DFT results

Calculations on Be1 Ge1 O4 Pb1 [Cm] with r2SCAN shifted to the HSE06 gap + SOC yield a direct absorption edge (α = 1 μm⁻¹) of 4.81 eV, a calculated energy difference ΔE (absorption onset minus band gap) of 0.04 eV, a direct absorption edge (α = 10 μm⁻¹) of 4.92 eV, an optical absorption coefficient for vertical transitions at a wavelength of 589 nm of 0.00 per μm and a theoretical maximum power conversion efficiency of a 0.5 μm thick solar cell from direct absorption of 0.0 %. Calculations on C1 Ge1 Ta2 [R3m] with DFT-r2SCAN yield an electronic DOS at the Fermi energy of 0.23 per eV per atom. With DFT-r2SCAN, we obtain for Cl2 F4 Rb2 Ti1 [C2/m] an E above hull of 29 meV/atom, an energy of cohesion of 4.40 eV/atom and a crystallographic density Dx of 3.19 g/cm3. With DFT-r2SCAN, we obtain for Ga1 Mn3 [Fm-3m] (remark: not the ground state) a density of states within about 0.2 eV of the Fermi energy of 0.959 states/eV per atom, an average electron speed at the Fermi level of 3.371 10⁵ m/s, a spin polarization around the Fermi energy of -60.76 % and a largest local spin magnetic moment μ_spin of 3.811 μ_B. As measured, Ga1 Mn3 (I4/mmm) has an ordered moment of 3 μB (powder, for Mn, neutron diffraction). Calculations on ordered Y2Se0.5Te2.5 [C2/m] with DFT-r2SCAN yield a cell volume per atom of 34 Å^3/atom. With r2SCAN with HSE06 band edges, we obtain for an Al-for-Si substitution (Al_Si) in Zn2SiO4 phase II (remark: further charges may be stable) a PL FWHM (300 K, electron capture, initial charge 0) of 0.65 eV. With DFT-r2SCAN, we obtain for Ce2 N5 Ti1 Y1 [Cmc21] a hole effective mass along the c axis of 2.0 m0, a mh* along a of 2.2 m0 and a hole effective mass along the b axis of 2.3 m0. With r2SCAN shifted to the HSE06 gap, we obtain for Al1 Na1 O7 P2 [P21/c] a direct absorption edge (α = 1 μm⁻¹) of 8.42 eV, a calculated energy difference ΔE (absorption onset minus band gap) of 0.96 eV, a direct absorption edge (α = 10 μm⁻¹) of 9.41 eV, an optical absorption coefficient for vertical transitions at a wavelength of 589 nm of 0.00 per μm and a theoretical maximum power conversion efficiency of a 0.5 μm thick solar cell from direct absorption of 0.0 %. Calculations on Cr1 H12 N4 O4 Pd1 [I41/amd] with r2SCAN+rVV10 yield a splitting of the top two valence bands of 0.00 eV. With DFT-HSE06, we obtain for Ce1 O5 Te1 [C2/c] a calculated band-gap energy of 3.0 eV. Calculations on V3Co5 [Cmmm] with DFT-r2SCAN yield an ωp of 2.65 eV, a r.m.s. Fermi speed of 2.14 ×10⁵ m/s, a λ × ρ0 of 16.5 ×10⁻¹⁶ Ω m², an ωp,min of 2.47 eV, a ħω_p (max) of 2.90 eV and a best-axis ρλ of 14.3 ×10⁻¹⁶ Ω m². Calculations on Ba1 Na4 P2 [R-3m] with DFT-HSE06 yield a lowest zone-center optical phonon frequency (negative if imaginary) of 65.95 cm-1. Calculations on Ag1 Al1 Li1 Sc1 Se4 [C2] with DFT-PBEsol yield a cell volume per atom of 25 Å^3/atom. With r2SCAN with HSE06 band edges, we obtain for a Dy-for-Bi substitution (Dy_Bi) in Bi2 Ge1 O5 [Cmc21] (optimal growth conditions for forming the defect) (remark: further charges may be stable) an E_f(q = +2, EF = E_VBM) of -0.56 eV and an E_f(q = 0, EF = E_VBM) of 0.40 eV. With DFT-r2SCAN, we obtain for Ca2Pd3O8 [R-3m] (at 300 K) a heat-carrier mean free path (median) of 89 nm, a median group velocity vg of the heat carriers of 3.3 km s⁻¹ and a τ_median of heat-conducting phonons of 24 ps. Calculations on Fm-3m ThN(100) on C2/m Zn2V2O7(110) with r2SCAN+rVV10 with HSE06 band edges (remark: this method failed a lab check: a barrier's change between two metals on one substrate) yield an n-type Schottky barrier height of 0.35 eV and a p-type Schottky barrier height of 3.11 eV. With DFT-r2SCAN, we obtain for Bi1 Ga1 O4 Sr1 [Cmcm] a conduction-band effective mass along b of 0.56 m0, an electron effective mass along c of 0.64 m0 and an electron effective mass along [100] of 1.7 m0. Calculations on Cl1 Dy1 O3 Ti1 [C2/m] with DFT-r2SCAN yield a C44 of 39.1 GPa, a C55 of 47.3 GPa, a C66 of 38.5 GPa, a C15 of -28.1 GPa, a C25 of 6.1 GPa and a C35 of -6.5 GPa. With r2SCAN+rVV10, we obtain for amorphous SbSe (atomic ratio Sb:Se = 44:56) (remark: a learned potential made the glass) a mean Born effective charge of antimony of 2.80 e and a mean Born effective charge of selenium of -2.20 e. With DFT-r2SCAN, we obtain for the (111) surface of La6Mg23Sb [Fm-3m] (ending in 3 La over 3 Mg) an electron work function of 2.9 eV. With DFT-r2SCAN, we obtain for MnCu3Au12 [P4/mmm] a minimum copper–gold bond distance d_min of 2.82 Å, an Au–Au nearest-neighbor distance of 2.83 Å and a minimum manganese–gold bond distance d_min of 2.86 Å. Calculations on Ga1 Ni1 O3 [P-1] with r2SCAN+U yield an E above hull of 113 meV/atom and a crystallographic density Dx of 6.21 g/cm3. Calculations on Cu2 Hf1 Te3 [C2/m] with DFT-r2SCAN yield a modulus of rigidity of 26.1 GPa, an elastic modulus of 65.9 GPa, a Poisson's coefficient ν of 0.26, a crystallographic density Dx of 7.60 g/cm3, a bulk modulus (K) of 44.7 GPa and a universal anisotropy index A^U of 0.37. Calculations on Tl3La2NpSe6 [C2/m] with r2SCAN+rVV10 yield an electron effective mass m* of 1.40 m0. With DFT-r2SCAN, we obtain for Co3 W1 [P-6m2] a linear strain along a (%) per 1% increase in volume of 0.32 and a linear strain along c (%) per 1% increase in volume of 0.36. Calculations on Pnma NaMgF3(001) on R3c LiTaO3(11-20) with r2SCAN+rVV10 yield a work of interfacial separation of 2.19 J m-2, a minimum atom–atom distance between film and substrate of 1.99 Å and an interfacial dipole of -1.24 eV. Calculations on Ba1 F8 La2 [C2/m] with DFT-r2SCAN (remark: elastically unstable) yield a C46 of 5.6 GPa. Calculations on Ba1 Ce1 Cs2 O4 [P2/m] with DFT-r2SCAN yield a splitting of the top two valence bands of 0.23 eV. With DD-r2SCANH with spin-orbit coupling, we obtain for Cd1 Te1 a calculated band-gap energy of 1.6 eV. Measurements on it find a band gap of 1.43 eV (zincblende, 298 K). Calculations on La3 N6 Ta2 [I4/mmm] with DFT-r2SCAN yield an ωp of 2.78 eV, a r.m.s. Fermi speed of 5.48 ×10⁵ m/s, a λ × ρ0 of 38.8 ×10⁻¹⁶ Ω m², an ωp,min of 0.39 eV, a ħω_p (max) of 3.40 eV and a best-axis ρλ of 26.3 ×10⁻¹⁶ Ω m². With DFT-r2SCAN, we obtain for Tm3Au3Sb4 [I-43d] an electron effective mass m* of 0.29 m0. Calculations on Cu2 Mg1 S4 Ti1 [I-42m] with r2SCAN shifted to the HSE06 gap yield a calculated energy difference ΔE (absorption onset minus band gap) of 0.09 eV, a direct absorption edge (α = 10 μm⁻¹) of 2.47 eV, an optical absorption coefficient for vertical transitions at a wavelength of 589 nm of 1.6 per μm and a theoretical maximum power conversion efficiency of a 0.5 μm thick solar cell from direct absorption of 21.1 %.